Calculated properties

DFT (r2SCAN) predicts that tetragonal Lu2Ge2O7 has a constant-volume heat capacity at 50 K of 36 J/(mol K), a constant-volume heat capacity at 100 K of 92 J/(mol K), a constant-volume heat capacity at 200 K of 165 J/(mol K), a constant-volume heat capacity at 298 K of 205 J/(mol K), a constant-volume heat capacity at 600 K of 251 J/(mol K) and a constant-volume heat capacity at 1000 K of 265 J/(mol K). Experiment gives it a heat capacity of 220 J/(mol K) (polycrystal, 298 K, DSC at 350-1000 K). DFT (r2SCAN) predicts that VCr5Ir6 (space group Immm) has a distance to the convex hull of 2 meV/atom, an E_coh of 5.71 eV atom⁻¹, an electronic DOS g(EF) of 0.90 per eV per atom, a Sommerfeld constant without mass enhancement of 25.3 mJ/(mol K²), a density of 14.86 g/cm³ and an energy of formation including the spin-orbit interaction of -0.307 eV atom⁻¹. PBEsol+DMFT gives CoAu2CuSn2 (space group Immm) (+1.5% uniaxial strain along [100], other dimensions held) (remark: not the ground state) a γel of 19.116 mJ/(mol K²). r2SCAN+rVV10 gives La2LuSe3 (space group P-3m1) a distance to the convex hull of 9 meV/atom, an E_coh of 5.65 eV atom⁻¹, an electronic DOS g(EF) of 0.52 per eV per atom, a Sommerfeld constant without mass enhancement of 7.38 mJ/(mol K²) and a density of 7.37 g/cm³. PBEsol+DMFT predicts that TiMnSb (space group P4/nmm) has a γel of 6.144 mJ/(mol K²). r2SCAN+rVV10 gives GaSnS3 (space group P21) a distance to the convex hull of 95 meV/atom, an E_coh of 3.73 eV atom⁻¹, an electronic DOS g(EF) of 0.20 per eV per atom, a Sommerfeld constant without mass enhancement of 2.30 mJ/(mol K²), a density of 4.12 g/cm³ and an energy of formation including the spin-orbit interaction of -0.578 eV atom⁻¹. PBEsol+DMFT predicts that CoCu2 (space group P-3m1) (+3% biaxial strain in the (0001) plane) has a γel of 33.09 mJ/(mol K²). r2SCAN+rVV10 gives SbAs2Se6 (space group C2/c) a distance to the convex hull of 111 meV/atom, an E_coh of 2.84 eV atom⁻¹, an electronic DOS g(EF) of 0.28 per eV per atom, a Sommerfeld constant without mass enhancement of 5.94 mJ/(mol K²), a density of 5.43 g/cm³ and an energy of formation including the spin-orbit interaction of -0.044 eV atom⁻¹. DFT (r2SCAN) predicts that Ti5Fe6Al (space group Immm) has a distance to the convex hull of 19 meV/atom, an E_coh of 4.83 eV atom⁻¹, an electronic DOS g(EF) of 0.26 per eV per atom, a Sommerfeld constant without mass enhancement of 7.3 mJ/(mol K²) and a density of 6.70 g/cm³. DFT (r2SCAN) gives Ag5Zn6 (space group Immm) a distance to the convex hull of 49 meV/atom, an E_coh of 2.11 eV atom⁻¹, an electronic DOS g(EF) of 0.25 per eV per atom, a Sommerfeld constant without mass enhancement of 6.6 mJ/(mol K²) and a density of 8.81 g/cm³. r2SCAN+rVV10 gives Tl2Te3 (space group C2/c) an entropy of lattice vibrations at 50 K of 91.5 J/(mol K), an entropy of lattice vibrations at 100 K of 164.5 J/(mol K), an entropy of lattice vibrations at 200 K of 246.5 J/(mol K), an entropy of lattice vibrations at 298 K of 295.5 J/(mol K), an entropy of lattice vibrations at 600 K of 382.5 J/(mol K) and an entropy of lattice vibrations at 1000 K of 446.0 J/(mol K). DFT (r2SCAN) gives CrCuAl2 (space group P4/mmm) a distance to the convex hull of 55 meV/atom, an E_coh of 3.82 eV atom⁻¹, an electronic DOS g(EF) of 0.46 per eV per atom, a Sommerfeld constant without mass enhancement of 4.32 mJ/(mol K²) and a density of 5.19 g/cm³. r2SCAN+rVV10, quasi-harmonic to first order, at constant pressure, with the electrons' part, if any gives CaSeO4 (space group I41/a) a heat capacity at constant pressure at 300 K (r2SCAN) of 111.0 J/(mol K). DFT (r2SCAN) predicts that MnCrVSe4 (space group Cm) has a constant-volume heat capacity at 50 K of 51.1 J/(mol K), a constant-volume heat capacity at 100 K of 114.8 J/(mol K), a constant-volume heat capacity at 200 K of 155.4 J/(mol K), a constant-volume heat capacity at 298 K of 165.2 J/(mol K), a constant-volume heat capacity at 600 K of 172.2 J/(mol K) and a constant-volume heat capacity at 1000 K of 173.6 J/(mol K). PBEsol+DMFT predicts that L21 Mn2VAl has a γel of 25.376 mJ/(mol K²). DFT (r2SCAN) predicts that SrPd4CuIn2 (space group R-3m) has a distance to the convex hull of 75 meV/atom, an E_coh of 3.88 eV atom⁻¹, an electronic DOS g(EF) of 0.45 per eV per atom, a Sommerfeld constant without mass enhancement of 8.56 mJ/(mol K²) and a density of 8.62 g/cm³. r2SCAN+U gives Ca3PuTi4O12 (space group Pm) a distance to the convex hull of 0.0 meV/atom, an electronic DOS g(EF) of 0.15 per eV per atom, a Sommerfeld constant without mass enhancement of 7.2 mJ/(mol K²), a density of 5.44 g/cm³ and a density of states at the Fermi level with spin-orbit coupling of 0.16 per eV per atom. DFT (r2SCAN) gives MnCo3Ga2 (space group P-3m1) a distance to the convex hull of 0.0 meV/atom, an E_coh of 4.07 eV atom⁻¹, an electronic DOS g(EF) of 0.59 per eV per atom, a Sommerfeld constant without mass enhancement of 8.28 mJ/(mol K²) and a density of 8.85 g/cm³. PBEsol+DMFT gives W2VSe4Te2 (space group P3m1) a γel of 25.317 mJ/(mol K²). DFT (r2SCAN) gives CrB4 (space group Pnnm) an entropy of lattice vibrations at 50 K of 0.0 J/(mol K), an entropy of lattice vibrations at 100 K of 2.5 J/(mol K), an entropy of lattice vibrations at 200 K of 17.5 J/(mol K), an entropy of lattice vibrations at 298 K of 39.5 J/(mol K), an entropy of lattice vibrations at 600 K of 101.5 J/(mol K) and an entropy of lattice vibrations at 1000 K of 158.5 J/(mol K). DFT (r2SCAN) gives BaPt4Ge12 (space group Im-3) an entropy of lattice vibrations at 50 K of 80 J/(mol K), an entropy of lattice vibrations at 100 K of 241 J/(mol K), an entropy of lattice vibrations at 200 K of 486 J/(mol K), an entropy of lattice vibrations at 298 K of 644 J/(mol K), an entropy of lattice vibrations at 600 K of 935 J/(mol K) and an entropy of lattice vibrations at 1000 K of 1149 J/(mol K). DFT (r2SCAN) gives WC-type RuB a lowest Γ-point phonon frequency excluding acoustic modes (imaginary reported as negative) of 534.3 cm-1, a mean coefficient of linear thermal expansion at T = 300 K of 5.117 ×10⁻⁶ K⁻¹, a CTE perpendicular to c at 300 K of 5.269 ×10⁻⁶ K⁻¹, a c-axis coefficient of thermal expansion (CTE) at 300 K of 4.813 ×10⁻⁶ K⁻¹, a thermodynamic Grüneisen parameter γth at 300 K of 1.613 and a Cp at 300 K of 37.52 J/(mol K). DFT (r2SCAN) gives Y6CP2Te3 (space group C2/m) a distance to the convex hull of 11 meV/atom, an E_coh of 5.39 eV atom⁻¹, an electronic DOS g(EF) of 0.33 per eV per atom, a Sommerfeld constant without mass enhancement of 9.4 mJ/(mol K²), a density of 5.53 g/cm³ and an energy of formation including the spin-orbit interaction of -1.561 eV atom⁻¹. DFT (r2SCAN) gives Ta4Nb3Co6 (space group R-3m) a distance to the convex hull of 54 meV/atom, an E_coh of 6.23 eV atom⁻¹, an electronic DOS g(EF) of 0.91 per eV per atom, a Sommerfeld constant without mass enhancement of 27.8 mJ/(mol K²), a density of 12.2 g/cm³ and an energy of formation including the spin-orbit interaction of -0.118 eV atom⁻¹.